Simulation summary

When Ga₂InN₂As (#156) is calculated with r2SCAN, the mean atomic volume is 16.3 A^3/atom.
We ran r2SCAN on Ba₆Pt₅O₁₅ (#155) and found that its calculated density is 8.314 g/cc, its mean distance to the closest neighbouring atom is 2.168 Å, its lattice parameter along the a axis is 9.905 Å, its cell parameter along the c axis is 14.38 Å and its mean Pt-site bond distance (CN = 6) is 2.096 Å.
When Pb7Bi4Te13 (P-1) (temperature: 600, carriers: electrons, doping: 19) is calculated with r2SCAN, the fraction of electron scattering due to polar phonons in the pure crystal at 600 K is 90 %, the polar optical phonon scattering rate of electrons in the pure crystal at 600 K is 93.2 per ps, the deformation potential Ξ of the conduction band is 1.7 eV and the ε∞ used in AMSET is 23.9.
When KAlAs₂O₇ (#2) is calculated with r²SCAN shifted to the HSE06 gap, the long-wavelength index of refraction is 1.67, the optical permittivity ε_opt is 2.79, the refractive index at 589 nm is 1.69, the double refraction at long wavelengths is 0.033, the double refraction for 589 nm light is 0.035 and the constringence is 55.
We ran r2SCAN on La₃Mg₅Ag₂ (#127) and found that its compression modulus is 45 GPa.
In the lab, CsErZnSe3 (Cmcm) shows a = 4.117, b = 15.816, c = 10.857 Å (153 K, diffraction, on the paper's own axes). We ran r²SCAN+rVV10 on CsErZnSe₃ (#63) and found that its lattice parameter along the a axis is 4.092 Å, its b-axis lattice constant is 15.799 Å and its cell parameter along the c axis is 10.800 Å.
We ran r²SCAN+rVV10 on RbK3In2Cl6 (C2/m) and found that its average QTAIM charge of Rb is 0.85 e, its average QTAIM charge of K is 0.85 e, its average QTAIM charge of In is 0.77 e and its average QTAIM charge of Cl is -0.82 e.
When hole transport in InTe (indium monotelluride) (#166) is calculated with r²SCAN + spin-orbit coupling (remark: The undoped crystal's own electrons and holes change the coefficient by 10 μV/K or more up to 10¹⁸ per cm³ at 600 K and up to 10¹⁹ at 900 K, and the second set's often at heavier doping and lower temperature too. Those values hang on the gap, and on giving electrons and holes the same relaxation time. r2SCAN usually makes a gap too narrow. HSE06 gives these bands a gap of 0.84 eV), the Seebeck coefficient at 300 K and a carrier concentration of 1e+18 cm⁻³ is 351 μV/K, the Seebeck coefficient at 300 K and a carrier concentration of 1e+19 cm⁻³ is 171 μV/K and the Seebeck coefficient at 300 K and a carrier concentration of 1e+20 cm⁻³ is 55 μV/K.